With DFT (r2SCAN), we obtain for Mg2Ni3P (R-3m, No. 166) a ħω_p of 5.0 eV, a Fermi velocity vF (rms) of 0.49 ×10⁶ m/s, a ħω_ln of 23 meV, a ħω̄_2 of 26 meV, an electron-phonon coupling constant λ times mean square phonon energy of 230 meV² and a phonon energy at which the cumulative electron-phonon coupling λ(ω) reaches half its total of 23 meV.
With SOGGA, we obtain for AuGe2La2Zn (P-6m2, No. 187) an E_form of -0.8 eV atom⁻¹.
Calculations on FeGaLa2O6 (P21/c, No. 14) with r²SCAN+U yield an electric field gradient Vzz at Ga of -0.54 ×10²¹ V/m², a η of the EFG at Ga of 0.32, a magnitude of e²qQ/h at the Ga site of 2.23 MHz and a highest Ga NQR frequency of 1.13 MHz.
Calculations on CoTiRuO6 (P-31c) with r²SCAN+U yield an ωp of 1.14 eV, a root-mean-square Fermi velocity of 1.37 ×10⁵ m/s, a product of resistivity and mean free path of 55.1 ×10⁻¹⁶ Ω m², a minimum plasma frequency of 0.99 eV, a largest intraband plasma frequency of 1.40 eV and a resistivity–mean free path product along the best axis of 41.6 ×10⁻¹⁶ Ω m².
With DFT (r2SCAN), we obtain for Ca2MgS3 (P-3m1, No. 164) an αe of 1.59, an electron polaron binding energy Ep of 73 meV, an e⁻ polaron eff. mass of 0.63 m_0, a Fröhlich coupling constant α for holes of 1.91, an E_bind of the hole polaron of 88 meV and a polaron-renormalized hole effective mass of 1.0 m_0.
With DFT (r2SCAN), we obtain for Ca4FeN4 (Ibca, No. 73) a max. atomic-sphere spin moment ms of 1.49 μ_B, an average spin splitting within 1 eV below the valence band maximum of 0.032 eV, an avg. spin splitting (CBM to CBM + 1 eV) of 0.047 eV and an energy of the most stable non-altermagnetic spin configuration with respect to the most stable altermagnetic one of -0.2 meV per magnetic atom. In the lab, Ca4FeN4 (Ibca) shows an ordered moment of 1.92 μB (orthorhombic Ibca, for Fe, 1.5 K, neutron powder diffraction).
Calculations on Nb2S8WZr (P3m1, No. 156) with rVV10 yield an incompressibility of 51 GPa.
Calculations on Sc3Mg3In2 (Pm) with DFT (r2SCAN) yield an elastic constant C44 of 45.1 GPa, an elastic constant C55 of 17.5 GPa, an elastic constant C66 of 23.4 GPa, an elastic constant C15 of 7.6 GPa, an elastic constant C25 of 9.0 GPa and an elastic constant C35 of -16.5 GPa.
Calculations on SrCaZn2In2 (P-3m1) with DFT (r2SCAN) yield an ε2^inter(3 eV) of 11 and an ε2^inter(5 eV) of 3.7.
With DFT (r2SCAN), we obtain for Ge2Mg8Rh (C2/m, No. 12) a shear modulus μ of 29.4 GPa, an elastic modulus of 75.2 GPa, a Poisson's ratio of 0.28, a calculated density of 3.45 g/cm3, an inverse volume compressibility of 56.7 GPa and an AU of 0.96.
Calculations on C13H11ClF3NO2 (P-1) with hybrid DFT (HSE06) yield a computed bandgap energy of 4.2 eV.
Calculations on LaY3Co (Pm-3m) with DFT (r2SCAN) yield a Re εr at 633 nm wavelength of -0.61 and a dielectric loss factor ε″ at 633 nm wavelength of 20.
Calculations on Br6Rb3Sc (P21/c, No. 14) with hybrid DFT (HSE06) yield a computed bandgap energy of 4.6 eV.
Calculations on CuPdZn2 (Pmmn, No. 59) with DFT (r2SCAN) yield a density of states at the Fermi level of 0.31 per eV per atom.
Calculations on Cl2Ni3O10Se4 (C2/m, No. 12) (evaluated at temperature T = 300 K) with r²SCAN+U yield a median mean free path of heat carriers of 12 nm and a median group velocity vg of the heat carriers of 2.4 km s⁻¹.
With r²SCAN shifted to the HSE06 gap, we obtain for Au5Er2F21 (P-1, No. 2) a refractive index at 589 nm in a direction 40° from the b axis of 1.65, a refractive index at 589 nm in a direction 52° from the b axis of 1.72 and a real part of the refractive index at 589 nm with the electric field 40° off the a axis of 1.73.